cubic BAs (F-43m): theory against experiment

Entropy at 300 K. In the lab it is 31.5 J/(mol K) (standard entropy, 298 K). Calculations give 31.9 J/(K mol BAs) with DFT-PBE, 30.62 J/(K mol BAs) with DFT-r2SCAN, 31.54 J/(K mol BAs) with DFT-PBEsol, 32.98 J/(K mol BAs) with PET-OMAD-S (machine-learned potential) and 31 J/(K mol BAs) with DFT (LDA).

Bulk modulus. Measurements give 148 GPa (zinc blende). Calculations give 146 GPa with PBE0, 131.9 GPa with DFT-PBE, 128 GPa with BEEF-vdW, 154 GPa with HSE06+D3, 145.7 GPa with r2SCAN+D3(BJ), 147 GPa with DFT (LDA), 141 GPa with DFT-r2SCAN, 145 GPa with r2SCANh, 146 GPa with DFT-HSE06, 142 GPa with revPBE+D3, 140.8 GPa with DFT-PBEsol, 125 GPa with RPBE, 134.8 GPa with PBE+D3 and 130 GPa with PET-OMAD, Reuss's bound at 300 K, on a structure that the potential relaxed and DFT didn't.

C12. In the lab it is 79.5 GPa (zinc blende, single crystal, from C11 and literature bulk modulus) and 76 GPa (single crystal, 295 K, picosecond interferometry). Calculations give 67.85 GPa with PET-MAD-S 1.6 (machine-learned potential), 66.7 GPa with vdW-DF3-opt2, 67.1 GPa with DFT-r2SCAN, 69.2 GPa with r2SCAN+D3, 71.1 GPa with PBE0, 70.5 GPa with DFT-HSE06, 72.88 GPa with DFT-PBEsol, 65.7 GPa with rev-vdW-DF2, 69.4 GPa with r2SCAN+rVV10, 75.9 GPa with DFT (LDA), 71.7 GPa with r2SCAN0, 60.1 GPa with rVV10, 46.6 GPa with vdW-DF2 and 64.57 GPa with DFT-PBE.

LO phonon. In the lab it is 714 cm⁻¹ (zinc blende, Raman scattering). Calculations give 708 cm⁻¹ with r2SCAN+D4, 699 cm⁻¹ with DFT-r2SCAN, 681 cm⁻¹ with DFT-PBE, 705 cm⁻¹ with DFT (LDA), 704 cm⁻¹ with r2SCAN+rVV10, 697 cm⁻¹ with B3LYP, 654 cm⁻¹ with BLYP, 721 cm⁻¹ with DFT-HSE06, 724 cm⁻¹ with PBE0, 701 cm⁻¹ with PBE+D3, 713 cm⁻¹ with r2SCANh, 695 cm⁻¹ with DFT-PBEsol, 729 cm⁻¹ with HSEsol and 672 cm⁻¹ with RPBE.

TO phonon. Experiment gives 704 cm⁻¹ (zincblende, 11B-dominated mode in natural-isotope BAs, no LO-TO splitting observed, Raman spectroscopy) and 695 cm⁻¹ (zinc blende, Raman scattering). Calculations give 721 cm⁻¹ with PBE0, 718 cm⁻¹ with DFT-HSE06, 686 cm⁻¹ with PET-OMat, harmonic, on a structure that the potential relaxed and DFT didn't, 726 cm⁻¹ with HSEsol, 698 cm⁻¹ with PBE+D3, 688 cm⁻¹ with PET-OMAD, harmonic, on a structure that the potential relaxed and DFT didn't, 711 cm⁻¹ with r2SCANh, 701 cm⁻¹ with DFT (LDA), 686 cm⁻¹ with revTPSS, 690 cm⁻¹ with PBEsol, harmonic, on the crystal relaxed again in that, 698 cm⁻¹ with DFT-r2SCAN, 678 cm⁻¹ with DFT-PBE, 691 cm⁻¹ with DFT-PBEsol and 697 cm⁻¹ with r2SCAN, harmonic.